Simulation summary

[PBEsol] MgZrPdGa in F-43m: average DOS within approximately ±0.2 eV of the Fermi level = 0.404 states/eV per atom, avg. Fermi velocity vF = 5.582 10⁵ m/s, Voigt–Reuss–Hill shear modulus = 36.83 GPa, modulus of elasticity (Hill average) = 99.78 GPa, elastic tensor component C11 = 136.0 GPa, elastic tensor component C12 = 103.6 GPa
[r2SCAN] LaZn3Si2 in C2/m: CIELAB lightness L* = 79, CIELAB a* (+ red, − green) = 2, b* value = 1, CIELAB chroma = 2
[r2SCAN+D3(BJ)] InTe (indium monotelluride) in C2/m: incompressibility = 22 GPa; vs experimental value: InTe (I4/mcm): bulk modulus = 28.7 GPa (high-pressure diffraction)
[r2SCAN] Ti2Si5C7 in R3m, (0001) plane strained biaxially by -1.5%: lattice parameter along the a axis = 3.094 Å, cell parameter along the c axis = 54.93 Å, density = 3.502 g cm⁻³, average distance from each atom to its closest neighbor = 1.895 Å, min. Ti–1NN distance = 1.962 Å, maximum distance from Ti to its first-shell neighbors = 2.084 Å
[r2SCAN+rVV10 with HSE06 band edges] cubic RuS2 (100) contacted by AlB2-type YSi2 (10-10) (remark: this method failed a lab check: a barrier's change between two metals on one substrate): n-type SBH = 0.00 eV, p-type SBH = 1.75 eV
[r2SCAN] RbIrCdH6 in P312: electron band mass = 1.10 m_e
[r2SCAN with HSE06 band edges] Cd3BeS4 in I-42m, Cd vacancy defect (Vac(Cd)), Wyckoff site 2a, (x, y, z) = (0, 0, 0), atomic chemical potentials minimizing the defect formation energy: E_form (EF at midgap) = 1.77 eV
[r2SCAN] Bi2Mg9O9 in Cmme: density = 5.03 g cm⁻³, E_compound − E_competing phases = 101 meV per atom, cohesive energy per atom = 4.85 eV atom⁻¹, D(EF) = 0.03 per eV per atom
[PBEsol] Ru5Ge2Si3 in P4/mmm: elastic tensor component C33 = 473.4 GPa, elastic tensor component C44 = 73.94 GPa, Poisson's ratio (Hill) = 0.323, longitudinal sound velocity vl (polycrystalline) = 6.475 km/s, polycrystalline shear wave velocity = 3.315 km/s, ΘD (elastic) = 472.6 K
[r2SCAN+U] NaTiP2O7 (sodium titanium pyrophosphate) in P21/c: fully spin-polarised energy range at the top of the valence band = 2.69 eV, opposite-spin conduction band edge above the CBM = 0.63 eV
[r2SCAN+U] CaBi2MnO6 in R3: DOS effective mass md* of the conduction band = 1.4 m_e, Nc at room temperature = 4.1e+19 per cm³, gap to the next-higher conduction band in the same spin channel = 0.19 eV, effective hole mass = 6.3 m_e, valence band DOS mass = 9.4 m_e, hole effective density of states (Nv) at room temperature = 7.3e+20 per cm³
[r2SCAN] BN in F-43m, Pd migration by the interstitial mechanism, zinc-blende, charge 0: Em (3D) = 2.34 eV
[r2SCAN + SOC] FeNiAl2 in P4/mmm: Ni orbital magnetic moment (spin quantization axis along c) = 0.002 Bohr magnetons, orbital moment μL of Ni for spins parallel to the a axis = 0.006 Bohr magnetons
[r2SCAN] LaThH4 in I41/amd: net spin moment = 0.0 μB/atom
[r2SCAN + SOC] Ba3ZnON2 in P4/mmm, positive charge carriers (holes) (remark: The undoped crystal's own electrons and holes change the coefficient by 10 μV/K or more up to 10¹⁸ per cm³ at 600 K and up to 10¹⁹ at 900 K, and the second set's often at heavier doping and lower temperature too. Those values, of which some even have their sign reversed, hang on the gap, and on giving electrons and holes the same relaxation time. r2SCAN usually makes a gap too narrow. HSE06 gives these bands a gap of 1.21 eV): Seebeck coefficient α for a doping density of 1e+18/cm³ at room temperature = 538 uV/K, Seebeck coefficient α for a doping density of 1e+19/cm³ at room temperature = 346 uV/K, Seebeck coefficient α for a doping density of 1e+20/cm³ at room temperature = 188 uV/K, Seebeck coefficient α for a doping density of 1e+21/cm³ at room temperature = 98 uV/K
[r2SCAN] Ta4GaSi in P4/mcc, (201) surface: workfunction = 4.0 eV